Comparing methods with experiment: band gap

URhGe (Pnma)
- calculated, r2SCAN: 0.00 eV
- expt.: 0 eV (a metal, no gap)

WC (Fm-3m)
- calculated, LDA: 0.00 eV
- calculated, HSE06: 0.00 eV
- calculated, revPBE: 0.00 eV
- calculated, r2SCAN: 0.00 eV
- calculated, PBE: 0.00 eV
- calculated, MS1: 0.00 eV
- calculated, PBEsol: 0.00 eV
- calculated, r2SCAN-L: 0.00 eV
- expt.: 0 eV (cubic, a metal, no gap)

Pb4SCl6 (Imm2)
- calculated, DD-RSH-CAM with spin-orbit coupling: 3.23 eV
- calculated, r2SCAN+rVV10: 2.70 eV
- calculated, HSE06: 3.12 eV
- expt.: 2.5 eV (optical gap, Pb4SeBr6 type, reflection spectra)

YbCu2Ge2 (I4/mmm)
- calculated, r2SCAN: 0.00 eV
- expt.: 0 eV (metallic, no gap)